Simulation summary

brownmillerite Sr₂In₂O₅ (Ima2) / r2SCAN / isochoric heat capacity (50 K): 43.2 J/(mol K) / isochoric heat capacity (100 K): 100.8 J/(mol K) / isochoric heat capacity (200 K): 162.0 J/(mol K) / isochoric heat capacity (298 K): 189.0 J/(mol K) / isochoric heat capacity (600 K): 214.2 J/(mol K) / isochoric heat capacity (1000 K): 220.5 J/(mol K)
Ag2Ru2O7 (C2/m) / r2SCAN / isochoric heat capacity (50 K): 63 J/(mol K) / isochoric heat capacity (100 K): 118 J/(mol K) / isochoric heat capacity (200 K): 183 J/(mol K) / isochoric heat capacity (298 K): 217 J/(mol K) / isochoric heat capacity (600 K): 255 J/(mol K) / isochoric heat capacity (1000 K): 267 J/(mol K)
monoclinic sodium tellurite (Na₂TeO₃) (P2₁/c) / r2SCAN / isochoric heat capacity (50 K): 27.6 J/(mol K) / isochoric heat capacity (100 K): 67.8 J/(mol K) / isochoric heat capacity (200 K): 106.8 J/(mol K) / isochoric heat capacity (298 K): 124.2 J/(mol K) / isochoric heat capacity (600 K): 141.6 J/(mol K) / isochoric heat capacity (1000 K): 146.4 J/(mol K)
α-quartz BeF2 (P3121) / r2SCAN / isochoric heat capacity (50 K): 8.7 J/(mol K) / isochoric heat capacity (100 K): 20.4 J/(mol K) / isochoric heat capacity (200 K): 37.8 J/(mol K) / isochoric heat capacity (298 K): 49.5 J/(mol K) / isochoric heat capacity (600 K): 65.7 J/(mol K) / isochoric heat capacity (1000 K): 71.1 J/(mol K) [measured: heat capacity = 51.81 J/(mol K) (298.15 K, evaluated compilation)]
β-magnesium arsenide (Mg3As2) (P-3m1) / r2SCAN / isochoric heat capacity (50 K): 30.5 J/(mol K) / isochoric heat capacity (100 K): 72.5 J/(mol K) / isochoric heat capacity (200 K): 105.5 J/(mol K) / isochoric heat capacity (298 K): 115.5 J/(mol K) / isochoric heat capacity (600 K): 122.5 J/(mol K) / isochoric heat capacity (1000 K): 124.0 J/(mol K)
cubic holmium hydride oxide (HoHO) (F-43m) / r2SCAN / isochoric heat capacity (50 K): 9.3 J/(mol K) / isochoric heat capacity (100 K): 21.6 J/(mol K) / isochoric heat capacity (200 K): 36.9 J/(mol K) / isochoric heat capacity (298 K): 45.9 J/(mol K) / isochoric heat capacity (600 K): 61.8 J/(mol K) / isochoric heat capacity (1000 K): 69.3 J/(mol K)
orthorhombic Sc₂TeSe₂ (Immm) / r²SCAN+rVV10 / isochoric heat capacity (50 K): 41.5 J/(mol K) / isochoric heat capacity (100 K): 83.5 J/(mol K) / isochoric heat capacity (200 K): 111.0 J/(mol K) / isochoric heat capacity (298 K): 118.0 J/(mol K) / isochoric heat capacity (600 K): 123.0 J/(mol K) / isochoric heat capacity (1000 K): 124.0 J/(mol K)
orthorhombic Pd₂In (Pnma) / r2SCAN / isochoric heat capacity (50 K): 31.2 J/(mol K) / isochoric heat capacity (100 K): 57.0 J/(mol K) / isochoric heat capacity (200 K): 69.6 J/(mol K) / isochoric heat capacity (298 K): 72.3 J/(mol K) / isochoric heat capacity (600 K): 74.1 J/(mol K) / isochoric heat capacity (1000 K): 74.7 J/(mol K)
Ba3P3N7 (P2/c) / r2SCAN / isochoric heat capacity (50 K): 47 J/(mol K) / isochoric heat capacity (100 K): 96 J/(mol K) / isochoric heat capacity (200 K): 168 J/(mol K) / isochoric heat capacity (298 K): 216 J/(mol K) / isochoric heat capacity (600 K): 283 J/(mol K) / isochoric heat capacity (1000 K): 308 J/(mol K)
monoclinic LaMoO₄ (C2/c) / r²SCAN+U / isochoric heat capacity (50 K): 20.4 J/(mol K) / isochoric heat capacity (100 K): 54.0 J/(mol K) / isochoric heat capacity (200 K): 96.6 J/(mol K) / isochoric heat capacity (298 K): 117.6 J/(mol K) / isochoric heat capacity (600 K): 139.8 J/(mol K) / isochoric heat capacity (1000 K): 145.8 J/(mol K)
monoclinic Sr₂NbN₃ (C2/c) / r2SCAN / isochoric heat capacity (50 K): 28.8 J/(mol K) / isochoric heat capacity (100 K): 66.0 J/(mol K) / isochoric heat capacity (200 K): 103.8 J/(mol K) / isochoric heat capacity (298 K): 121.2 J/(mol K) / isochoric heat capacity (600 K): 140.4 J/(mol K) / isochoric heat capacity (1000 K): 145.8 J/(mol K)
orthorhombic AgCrSnSe₂S₂ (Imm2) / r2SCAN / isochoric heat capacity (50 K): 49.7 J/(mol K) / isochoric heat capacity (100 K): 105.0 J/(mol K) / isochoric heat capacity (200 K): 149.8 J/(mol K) / isochoric heat capacity (298 K): 162.4 J/(mol K) / isochoric heat capacity (600 K): 171.5 J/(mol K) / isochoric heat capacity (1000 K): 173.6 J/(mol K)
orthorhombic BaSnSi₂O₆ (Cmcm) / r2SCAN / isochoric heat capacity (50 K): 38 J/(mol K) / isochoric heat capacity (100 K): 83 J/(mol K) / isochoric heat capacity (200 K): 141 J/(mol K) / isochoric heat capacity (298 K): 175 J/(mol K) / isochoric heat capacity (600 K): 221 J/(mol K) / isochoric heat capacity (1000 K): 238 J/(mol K)
mackinawite (iron(II) sulfide) (FeS) / r²SCAN+rVV10 / isochoric heat capacity (50 K): 9.6 J/(mol K) / isochoric heat capacity (100 K): 23.2 J/(mol K) / isochoric heat capacity (200 K): 39.0 J/(mol K) / isochoric heat capacity (298 K): 44.4 J/(mol K) / isochoric heat capacity (600 K): 48.4 J/(mol K) / isochoric heat capacity (1000 K): 49.4 J/(mol K) [measured: FeS (pyrrhotite): heat capacity = 12.08 cal/(mol K) (298 K, iron-rich)]
RbBF4 (Pnma) / r2SCAN / isochoric heat capacity (50 K): 46.8 J/(mol K) / isochoric heat capacity (100 K): 69.0 J/(mol K) / isochoric heat capacity (200 K): 92.4 J/(mol K) / isochoric heat capacity (298 K): 108.6 J/(mol K) / isochoric heat capacity (600 K): 133.2 J/(mol K) / isochoric heat capacity (1000 K): 142.8 J/(mol K)
orthorhombic cesium sulfate (Cs₂SO₄) (Pnma) / r2SCAN / isochoric heat capacity (50 K): 62.3 J/(mol K) / isochoric heat capacity (100 K): 88.9 J/(mol K) / isochoric heat capacity (200 K): 111.3 J/(mol K) / isochoric heat capacity (298 K): 128.1 J/(mol K) / isochoric heat capacity (600 K): 155.4 J/(mol K) / isochoric heat capacity (1000 K): 166.6 J/(mol K) [measured: heat capacity = 134.9 J/(mol K) (298 K)]
orthorhombic YAg₂F₅ (Pnma) / r2SCAN / isochoric heat capacity (50 K): 60.0 J/(mol K) / isochoric heat capacity (100 K): 112.8 J/(mol K) / isochoric heat capacity (200 K): 163.2 J/(mol K) / isochoric heat capacity (298 K): 180.8 J/(mol K) / isochoric heat capacity (600 K): 194.4 J/(mol K) / isochoric heat capacity (1000 K): 197.6 J/(mol K)
PbSe2 (Pa-3) / r²SCAN+rVV10 / isochoric heat capacity (50 K): 44.7 J/(mol K) / isochoric heat capacity (100 K): 62.1 J/(mol K) / isochoric heat capacity (200 K): 70.8 J/(mol K) / isochoric heat capacity (298 K): 72.9 J/(mol K) / isochoric heat capacity (600 K): 74.4 J/(mol K) / isochoric heat capacity (1000 K): 74.7 J/(mol K)
Ni3Sn-type Ti₃In / r2SCAN / isochoric heat capacity (50 K): 20.4 J/(mol K) / isochoric heat capacity (100 K): 58.0 J/(mol K) / isochoric heat capacity (200 K): 86.0 J/(mol K) / isochoric heat capacity (298 K): 93.2 J/(mol K) / isochoric heat capacity (600 K): 98.0 J/(mol K) / isochoric heat capacity (1000 K): 99.2 J/(mol K)
monoclinic Ra₂MgCl₆ (P2₁/c) / r²SCAN+rVV10 / isochoric heat capacity (50 K): 87.3 J/(mol K) / isochoric heat capacity (100 K): 154.8 J/(mol K) / isochoric heat capacity (200 K): 200.7 J/(mol K) / isochoric heat capacity (298 K): 212.4 J/(mol K) / isochoric heat capacity (600 K): 221.4 J/(mol K) / isochoric heat capacity (1000 K): 223.2 J/(mol K)
GeSbS (Pnna) / r²SCAN+rVV10 / isochoric heat capacity (50 K): 25.2 J/(mol K) / isochoric heat capacity (100 K): 45.6 J/(mol K) / isochoric heat capacity (200 K): 63.3 J/(mol K) / isochoric heat capacity (298 K): 69.0 J/(mol K) / isochoric heat capacity (600 K): 73.2 J/(mol K) / isochoric heat capacity (1000 K): 74.4 J/(mol K)
triclinic BaSr₂Ge₃O₉ (P-1) / r2SCAN / isochoric heat capacity (50 K): 66 J/(mol K) / isochoric heat capacity (100 K): 147 J/(mol K) / isochoric heat capacity (200 K): 240 J/(mol K) / isochoric heat capacity (298 K): 288 J/(mol K) / isochoric heat capacity (600 K): 345 J/(mol K) / isochoric heat capacity (1000 K): 363 J/(mol K)
orthorhombic Y₃ScO₆ (Cmc2₁) / r2SCAN / isochoric heat capacity (50 K): 24 J/(mol K) / isochoric heat capacity (100 K): 78 J/(mol K) / isochoric heat capacity (200 K): 159 J/(mol K) / isochoric heat capacity (298 K): 198 J/(mol K) / isochoric heat capacity (600 K): 234 J/(mol K) / isochoric heat capacity (1000 K): 244 J/(mol K)
tetragonal BaCu₂O₄ (I4₁/a) / r2SCAN / isochoric heat capacity (50 K): 25.9 J/(mol K) / isochoric heat capacity (100 K): 61.6 J/(mol K) / isochoric heat capacity (200 K): 109.9 J/(mol K) / isochoric heat capacity (298 K): 135.8 J/(mol K) / isochoric heat capacity (600 K): 162.4 J/(mol K) / isochoric heat capacity (1000 K): 170.1 J/(mol K)
orthorhombic BaCaSn (Pnma) / r2SCAN / isochoric heat capacity (50 K): 40.8 J/(mol K) / isochoric heat capacity (100 K): 61.8 J/(mol K) / isochoric heat capacity (200 K): 71.1 J/(mol K) / isochoric heat capacity (298 K): 73.2 J/(mol K) / isochoric heat capacity (600 K): 74.4 J/(mol K) / isochoric heat capacity (1000 K): 74.7 J/(mol K)
orthorhombic Pt₅Al₃ (Pbam) / r2SCAN / isochoric heat capacity (50 K): 67.2 J/(mol K) / isochoric heat capacity (100 K): 126.4 J/(mol K) / isochoric heat capacity (200 K): 172.8 J/(mol K) / isochoric heat capacity (298 K): 186.4 J/(mol K) / isochoric heat capacity (600 K): 196.0 J/(mol K) / isochoric heat capacity (1000 K): 198.4 J/(mol K)
orthorhombic MnSnS₃ (Pnma) / r²SCAN+rVV10 / isochoric heat capacity (50 K): 30.5 J/(mol K) / isochoric heat capacity (100 K): 67.0 J/(mol K) / isochoric heat capacity (200 K): 103.0 J/(mol K) / isochoric heat capacity (298 K): 114.0 J/(mol K) / isochoric heat capacity (600 K): 122.0 J/(mol K) / isochoric heat capacity (1000 K): 123.5 J/(mol K)
skutterudite CeOs₄P₁₂ / r2SCAN / isochoric heat capacity (50 K): 49 J/(mol K) / isochoric heat capacity (100 K): 146 J/(mol K) / isochoric heat capacity (200 K): 294 J/(mol K) / isochoric heat capacity (298 K): 355 J/(mol K) / isochoric heat capacity (600 K): 405 J/(mol K) / isochoric heat capacity (1000 K): 416 J/(mol K)
orthorhombic Ti₂Pd₃ (Cmcm) / r2SCAN / isochoric heat capacity (50 K): 39.5 J/(mol K) / isochoric heat capacity (100 K): 83.5 J/(mol K) / isochoric heat capacity (200 K): 111.5 J/(mol K) / isochoric heat capacity (298 K): 118.5 J/(mol K) / isochoric heat capacity (600 K): 123.0 J/(mol K) / isochoric heat capacity (1000 K): 124.0 J/(mol K)
monoclinic ZnN₄H₈Cl₂ (C2/m) / r²SCAN+rVV10 / isochoric heat capacity (50 K): 39 J/(mol K) / isochoric heat capacity (100 K): 87 J/(mol K) / isochoric heat capacity (200 K): 140 J/(mol K) / isochoric heat capacity (298 K): 170 J/(mol K) / isochoric heat capacity (600 K): 237 J/(mol K) / isochoric heat capacity (1000 K): 286 J/(mol K)
YNiAl2 (Cmcm) / r2SCAN / isochoric heat capacity (50 K): 17.2 J/(mol K) / isochoric heat capacity (100 K): 50.0 J/(mol K) / isochoric heat capacity (200 K): 80.8 J/(mol K) / isochoric heat capacity (298 K): 90.4 J/(mol K) / isochoric heat capacity (600 K): 97.2 J/(mol K) / isochoric heat capacity (1000 K): 98.8 J/(mol K)
orthorhombic Nd₂Cu₂O₅ (Pbam) / r2SCAN / isochoric heat capacity (50 K): 34.2 J/(mol K) / isochoric heat capacity (100 K): 90.0 J/(mol K) / isochoric heat capacity (200 K): 156.6 J/(mol K) / isochoric heat capacity (298 K): 186.3 J/(mol K) / isochoric heat capacity (600 K): 213.3 J/(mol K) / isochoric heat capacity (1000 K): 220.5 J/(mol K)